Calculated properties

Cs2AgAlAs2 [Ibam] was studied in r2SCAN+rVV10, where its cell volume per atom equals 28.6 Å^3/atom.
LiAgIn2Te4 [I-4] was studied in DFT-PBEsol, where its cell volume per atom equals 32.7 Å^3/atom.
Within DFT-r2SCAN, Ni$_2$FeSe$_2$ [Ibam] is found to have a cell volume per atom of 15.1 Å^3/atom.
Rb$_2$Hg$_3$Te$_4$ [P4$_2$/mcm] was studied in r2SCAN+rVV10, where its cell volume per atom equals 35.6 Å^3/atom.
Within DFT-r2SCAN, CuZnScF$_6$ [R3] is found to have a cell volume per atom of 12.8 Å^3/atom.
Within r2SCAN+rVV10, RbAsO$_2$ [Pbcm] is found to have a cell volume per atom of 19.0 Å^3/atom. Measurements on it find a volume of 19.13 Å³/atom (diffraction).
Within DFT (LDA), SnPtS$_4$ [P$\bar{3}$m1] is found to have a cell volume per atom of 19.1 Å^3/atom.
Na3La2Sb3 [R-3m] was studied in r2SCAN+rVV10, where its cell volume per atom equals 29.6 Å^3/atom.
Within MACE-MPA-0 (machine-learned potential), hexagonal close-packed Y (at 4.5 GPa) is found to have a cell volume per atom of 29.6 Å^3/atom. In experiments on Y (P63/mmc) at ambient pressure, the volume is 33.18 Å³/atom (diffraction).
Within DFT-PBEsol, LaThPbSb [Pmm2] is found to have a cell volume per atom of 33.0 Å^3/atom.
Within DFT-r2SCAN, TaReO$_6$ [R3] is found to have a cell volume per atom of 13.5 Å^3/atom.
W$_3$Ru$_4$B$_3$ [P6$_3$mc] was studied in DFT-r2SCAN, where its cell volume per atom equals 11.9 Å^3/atom.
Within DFT-PBEsol, LaAl$_3$ [P6$_3$/mmc] is found to have a cell volume per atom of 24.0 Å^3/atom.
Au2CuIn [P3m1] was studied in DFT (LDA), where its cell volume per atom equals 16.6 Å^3/atom.
layered LiRhO$_2$ was studied in DFT-PBEsol, where its cell volume per atom equals 9.3 Å^3/atom.
Within optB86b-vdW, K$_2$PdBr$_4$ [P4/mmm] is found to have a cell volume per atom of 32.8 Å^3/atom. In the lab, it shows a volume of 33.79 Å³/atom (diffraction).